| compound | unit cell volume, measured |
|---|---|
| Sb10Te3 (R-3m, hexagonal axes, Z = 3, 293 K, diffraction) | 1203 Å³, or 30.84 Å³ per atom |
| SnSm3C (cubic antiperovskite, Pm-3m, Z = 1) | 123.4 Å³, or 24.69 Å³ per atom |
| BaGe2As2 (P42mc, 20 atoms per cell, single crystal, X-ray diffraction) | 525.2 Å³, or 26.26 Å³ per atom |
| Si3Ru2 (P-4c2, Z = 4, diffraction) | 269.4 Å³, or 13.47 Å³ per atom |